trigonal BaBiSbO6 [P-31c, #163]
functional: HSE06 hybrid DFT
calculated direct band gap: 3.38 eV
calculated electronic band gap Eg with SOC included: 3.38 eV
calculated lowest direct energy gap with spin–orbit effects: 3.38 eV

kesterite-type CZTS
functional: HSE06 hybrid DFT
calculated direct band gap: 1.31 eV
calculated electronic band gap Eg with SOC included: 1.31 eV
calculated lowest direct energy gap with spin–orbit effects: 1.31 eV

orthorhombic Hf2SnO6 [Pbcn, #60]
functional: HSE06 hybrid DFT
calculated direct band gap: 5.47 eV
calculated electronic band gap Eg with SOC included: 5.45 eV

orthorhombic SrB2Se6 [Cmce, #64]
functional: r2SCAN+rVV10
calculated direct band gap: 1.89 eV

Tm3CuO6 [P-1]
functional: HSE06 hybrid DFT
remark: 4f levels left out
calculated direct band gap: 2.45 eV

orthorhombic Rb2PdP2 [Cmcm, #63]
functional: HSE06 hybrid DFT
calculated direct band gap: 1.99 eV
calculated electronic band gap Eg with SOC included: 1.76 eV

rhombohedral RaThSb2 [R-3m, #166]
functional: HSE06 hybrid DFT
calculated direct band gap: 0.86 eV
calculated electronic band gap Eg with SOC included: 0.12 eV
calculated lowest direct energy gap with spin–orbit effects: 0.51 eV

tetragonal Cs3CuCl5 [I422, #97]
functional: r2SCAN+U+rVV10
calculated direct band gap: 1.05 eV

Tl3AsSe3 [R3m]
functional: r2SCANh
calculated direct band gap: 1.46 eV
measured: band gap = 1.3 eV

Sr3Ga2O6 [I4/mmm]
functional: GW (G0W0 from r2SCAN)
calculated direct band gap: 4.14 eV
Z factor at the valence band edge: 0.77
renormalisation factor Z at the conduction-band minimum: 0.83
calculated electronic band gap Eg with SOC included: 3.41 eV
calculated lowest direct energy gap with spin–orbit effects: 4.13 eV

(NH4)2NaVF6 [C2/m]
functional: HSE06 hybrid DFT
calculated direct band gap: 3.61 eV

tetragonal strontium orthostannate [P42/ncm, #138]
functional: HSE06 hybrid DFT
calculated direct band gap: 4.64 eV
mass density: 5.73 g cm⁻³
energy above the lowest-energy combination of other phases: -13 meV/atom
measured: Sr2SnO4 (Cmce): optical gap = 4.6 eV (roughly, at an unstated temperature, by optical absorption)

LaTa(PO4)2(SO4) [Cc]
functional: HSE06 hybrid DFT
calculated direct band gap: 4.79 eV
calculated electronic band gap Eg with SOC included: 4.74 eV
calculated lowest direct energy gap with spin–orbit effects: 4.74 eV

cubic Cs2SiCl6 [Fm-3m, #225]
functional: HSE06 hybrid DFT
calculated direct band gap: 4.61 eV
calculated electronic band gap Eg with SOC included: 4.58 eV

monoclinic Na2CdNiF6 [P21/c, #14]
functional: HSE06 hybrid DFT
calculated direct band gap: 5.29 eV

trigonal Rb3K(TeO3)2 [P-3m1, #164]
functional: HSE06 hybrid DFT
calculated direct band gap: 4.89 eV
calculated electronic band gap Eg with SOC included: 4.72 eV
calculated lowest direct energy gap with spin–orbit effects: 4.89 eV

tetragonal ThPaSbN2 [I4mm, #107]
functional: HSE06 hybrid DFT
calculated direct band gap: 0.66 eV
calculated electronic band gap Eg with SOC included: 0.35 eV
calculated lowest direct energy gap with spin–orbit effects: 0.38 eV

tetragonal La5AuSe8 [I-4, #82]
functional: r2SCAN+rVV10
calculated direct band gap: 1.61 eV
calculated electronic band gap Eg with SOC included: 0.99 eV

CuSi2P3 [Cc]
functional: HSE06 hybrid DFT
calculated direct band gap: 0.98 eV
mass density: 3.28 g cm⁻³

orthorhombic NaLi2MnO4 [Pmn21, #31]
functional: HSE06 hybrid DFT
calculated direct band gap: 3.63 eV

Ag2Te2O7 [Imma]
functional: HSE06 hybrid DFT
calculated direct band gap: 0.70 eV
calculated electronic band gap Eg with SOC included: 0.65 eV
calculated lowest direct energy gap with spin–orbit effects: 0.65 eV

orthorhombic CsAgAlF6 [Pnma, #62]
functional: HSE06 hybrid DFT
calculated direct band gap: 2.72 eV

cubic Fr2PCl7 [Fm-3m, #225]
functional: HSE06 hybrid DFT
calculated direct band gap: 2.33 eV
calculated electronic band gap Eg with SOC included: 1.84 eV
calculated lowest direct energy gap with spin–orbit effects: 2.32 eV

ZnIn2Se4 [I-4]
functional: HSE06 hybrid DFT
calculated direct band gap: 1.96 eV
calculated electronic band gap Eg with SOC included: 1.82 eV
mass density: 5.22 g cm⁻³
energy above the lowest-energy combination of other phases: -19 meV/atom
measured: smallest direct gap = 1.82 eV (thiogallate, 300 K, optical), band gap = 1.74 eV (thiogallate, 300 K, indirect, optical), density = 5.44 g/cm³ (defect chalcopyrite)

triclinic C24H38N4NiO4P2S4 [P-1, #2]
functional: HSE06 hybrid DFT
calculated direct band gap: 1.96 eV

monoclinic benzonitrile [C2/c, #15]
functional: HSE06 hybrid DFT
calculated direct band gap: 4.46 eV
calculated electronic band gap Eg with SOC included: 4.29 eV

zinc blende indium antimonide, using the r2SCAN-rVV10 relaxed structure
functional: QSGW with the vertex
calculated direct band gap: 0.30 eV
measured: band gap = 0.17 eV (ZnS type, 298 K)

C26H24Br2CuN4O8 [P-1]
functional: HSE06 hybrid DFT
calculated direct band gap: 3.65 eV

cubic CuSc5Te8 [F-43m, #216]
functional: HSE06 hybrid DFT
calculated direct band gap: 1.20 eV
calculated electronic band gap Eg with SOC included: 0.96 eV
calculated lowest direct energy gap with spin–orbit effects: 0.96 eV

monoclinic Y2IrO6 [P21/c, #14]
functional: HSE06 hybrid DFT
calculated direct band gap: 1.85 eV

monoclinic C12H7Cl2NO6 [Pc, #7]
functional: HSE06 hybrid DFT
calculated direct band gap: 2.27 eV
calculated electronic band gap Eg with SOC included: 2.27 eV

triclinic Cu3CoF8 [P1, #1]
functional: r2SCAN+U
calculated direct band gap: 1.73 eV